Calculated properties

A freestanding sheet of CdI2-type MnI2 (thickness of 2 layers) was studied in LDA (remark: not the ground state), where its cleavage energy equals 0.14 J/m². Measurements on Ti3Sb (Pm-3n) find a volume of 17.76 Å³/atom (diffraction). Within PBEsol, cubic Ti3Sb is found to have a volume of 17.1 Å³ per atom. Within PBEsol+DMFT at 600 K with a fixed double counting, orthorhombic YFe4As2 (Pnnm, no. 58) (double counting: fixed, kelvin: 600) is found to have a magnetic ions' share of the states at the poorer edge of the gap by DMFT, taken as 0 if there is no gap or a wide band sets it of 0.0 % and a mean lasting moment of the Fe atoms by DMFT of 1.7 μB. trigonal GaNH2 (P3m1, no. 156) was studied in r2SCAN+D4, where its energy of formation equals -0.36 eV per atom. monoclinic Al7CrO10(OH)4 (P21, no. 4) was studied in r2SCAN+U (remark: the magnetic order is undecided), where its largest atomic moment equals 2.42 μB and its magnetisation equals 0.17 T. Within r2SCAN+rVV10, triclinic Cs2AlBS4 (P-1, no. 2) is found to have a volume of 27.9 Å³ per atom. Within r2SCAN+rVV10, orthorhombic TlCuThSe3 (Cmcm, no. 63) is found to have a lowest optical vibration at Γ of 26 cm⁻¹ and a top vibration frequency of 223 cm⁻¹. trigonal TaGe2Sb (P3m1, no. 156) (fixed VGe2Sb cell) was studied in rev-vdW-DF2, where its density of states within about 0.4 eV of the Fermi level equals 0.575 states/eV per atom.